Calculated properties

optB88-vdW gives a sheet of Hf3Ta2Se10 (C2/m) (1 layer) a calculated VBM–CBM gap of 0.00 eV.

HSE gives a sheet of HfSn2S6 (hafnium tin sulfide) a calculated VBM–CBM gap of 1.90 eV.

rVV10+SOC gives HfVS2Te2 (P-3m1) (on the lattice of HfSnS2Te2) a calculated VBM–CBM gap of 0.00 eV.

r²SCAN predicts that AgMnPaS4 (silver manganese protactinium sulfide) (Imma, no. 74) has a calculated VBM–CBM gap of 0.82 eV.

In experiments on bulk Ti2Co (Fd-3m), the band gap is 0 eV (a metal, no gap). BLYP gives the (101) face of Ti2Co intermetallic (I4/mmm, no. 139) (slab thickness = 11.3 Å) a calculated VBM–CBM gap of 0.00 eV.

HSE predicts that ZrNi2Si2 (zirconium nickel silicide) (I4/mmm, no. 139) has a calculated VBM–CBM gap of 0.00 eV.

HSE predicts that Y4Al2O (yttrium aluminum oxide) (I4/mmm, no. 139) has a calculated VBM–CBM gap of 0.00 eV.

evGW0@PBEsol gives Cs2BaSrTe2F2 (P4mm) (at 4.5 GPa) a calculated VBM–CBM gap of 2.44 eV.

HSE predicts that CsRb2Na3Bi2 intermetallic (R-3m, no. 166) has a calculated VBM–CBM gap of 0.50 eV.

HSE gives BaAg2SnS2Se2 (C2, no. 5) a calculated VBM–CBM gap of 1.19 eV.

HSE predicts that Na3Y2NpS6 (sodium yttrium neptunium sulfide) (C2/m, no. 12) has a calculated VBM–CBM gap of 2.13 eV.

LC-ωPBE gives Sc2YAlO6 (R-3) a calculated VBM–CBM gap of 11.77 eV.

N12-SX predicts that MnOsAl intermetallic (P4/nmm, no. 129) has a calculated VBM–CBM gap of 0.00 eV.

r2SCAN+rVV10 predicts that YNb2O6 (yttrium niobium oxide) (C2/m, no. 12) has a calculated VBM–CBM gap of 0.00 eV.

r²SCAN predicts that RbPdF4 (rubidium palladium fluoride) (C2/c, no. 15) has a calculated VBM–CBM gap of 0.84 eV.

DD-r2SCANH with spin-orbit coupling gives CsTaS3 (cesium tantalum sulfide) (Cmc21, no. 36) a calculated VBM–CBM gap of 1.54 eV.

r2SCAN+rVV10 predicts that SrErInBr6 (strontium erbium indium bromide) (P-31c, no. 163) (remark: 4f levels left out) has a calculated VBM–CBM gap of 3.33 eV.

HSE predicts that MoTiSe2Te2 (P2/m, no. 10) has a calculated VBM–CBM gap of 0.00 eV.

Experimentally, bulk La2Sb (I4/mmm) has a band gap of 0 eV (a metal, no gap). r²SCAN predicts that the (100) face of La2Sb (lanthanum antimonide) (I4/mmm, no. 139) (slab thickness = 6.9 Å) has a calculated VBM–CBM gap of 0.00 eV.

HSE predicts that HgCdF6 (R-3) has a calculated VBM–CBM gap of 2.18 eV.

LDA predicts that Ti6O (P-31m) (+1.2% uniaxial strain along [0001]) has a calculated VBM–CBM gap of 0.00 eV.

HSE predicts that alpha-BaZn2P2 has a calculated VBM–CBM gap of 0.89 eV.

r2SCAN+rVV10 predicts that (H3O)Cl·5H2O (Pbcm, no. 57) has a calculated VBM–CBM gap of 5.76 eV.

In experiments on NiAl3 (Pnma), the band gap is 0 eV (metallic, no gap). r²SCAN gives NiAl3 (Pnma) a calculated VBM–CBM gap of 0.00 eV.